Task: estimate the a hybrid's calculation of manganese's light (HSE06 ΔSCF on r2SCAN+U's structure, scaled to measurement) result for Zn2CaF6 (P-31m) (ion: Mn2+, site: Ca).
Answer: luminescence energy of divalent manganese 2.402 eV

Q: What does a hybrid's calculation of manganese's light (HSE06 ΔSCF on r2SCAN+U's structure, scaled to measurement) give for SrIF (P4/nmm)?
A: The luminescence energy of divalent manganese is 2.02 eV.

Task: estimate the a hybrid's calculation of manganese's light (HSE06 ΔSCF on r2SCAN+U's structure, scaled to measurement) result for cubic perovskite cesium calcium chloride (Pm-3m).
Answer: luminescence energy of divalent manganese 2.224 eV

Q: What does a hybrid's calculation of manganese's light (HSE06 ΔSCF on r2SCAN+U's structure, scaled to measurement) give for PbSb2O6-type CaSb2O6 (P-31m)?
A: The luminescence energy of divalent manganese is 2.474 eV.